Zr$_{2}$Fe$_{7}$ [C2/m]
functional: PBEsol+DMFT
Sommerfeld coefficient γ: 134.28 mJ/(mol K²)

HfRhNiZn [I$\bar{4}$m2]
functional: PBEsol+DMFT
Sommerfeld coefficient γ: 3.484 mJ/(mol K²)

ScS [P6$_{3}$/mmc]
functional: r2SCAN with the coupling to phonons
r2SCAN electronic specific heat coefficient γ, including any spin-orbit correction: 2.40 mJ/(mol K²)
experiment: ScS (Fm-3m): Sommerfeld coefficient 5.16 mJ/(mol K²) (below 9 K, from the specific heat, on a polycrystal)

YScCr$_{2}$B$_{8}$ [Pmc2$_{1}$]
functional: DFT-r2SCAN
E_above_hull: 10 meV/atom
atomization energy per atom: 6.10 eV/atom
electronic DOS g(E$_{F}$): 0.04 per eV per atom
Sommerfeld constant without mass enhancement: 1.2 mJ/(mol K²)
density: 4.77 g/cm3

SrCuPu$_{2}$N$_{4}$ [Cmcm]
functional: DFT-r2SCAN
E_above_hull: 3 meV/atom
atomization energy per atom: 4.99 eV/atom
electronic DOS g(E$_{F}$): 0.47 per eV per atom
Sommerfeld constant without mass enhancement: 8.80 mJ/(mol K²)
density: 9.92 g/cm3
formation energy with SOC: -1.124 eV/atom

CaPd$_{2}$P$_{2}$ [I4/mmm]
functional: DFT-r2SCAN
superconducting energy gap: 0.12 meV
superconducting gap spread: 86 %
London magnetic penetration depth: 47 nm
coherence length in the superconducting state: 830 nm
γ (with electron-phonon mass enhancement): 6.0 mJ/(K² mol of formula units)
total density of states at E$_{F}$ (spin up + spin down): 0.35 per eV per atom
experiment: Sommerfeld coefficient 6.2 mJ/(mol K²) (by low-temperature heat capacity, on a single crystal)

gamma-TiCu [P4/nmm]
functional: DFT-r2SCAN
E_above_hull: 0.0 meV/atom
atomization energy per atom: 4.43 eV/atom
electronic DOS g(E$_{F}$): 0.58 per eV per atom
Sommerfeld constant without mass enhancement: 2.76 mJ/(mol K²)
density: 6.56 g/cm3
experiment: Cu0.5Ti0.5 (alloy, amorphous): Sommerfeld coefficient 4.24 mJ/(mol K²) (melt-spun ribbon, pulse calorimetry); Ti50Cu50 (amorphous): density 6.25 g/cm³

ScHf$_{4}$Fe$_{5}$ [P4/mmm]
functional: DFT-r2SCAN
E_above_hull: 112 meV/atom
atomization energy per atom: 5.36 eV/atom
electronic DOS g(E$_{F}$): 0.22 per eV per atom
Sommerfeld constant without mass enhancement: 5.3 mJ/(mol K²)
density: 11.37 g/cm3
formation energy with SOC: -0.092 eV/atom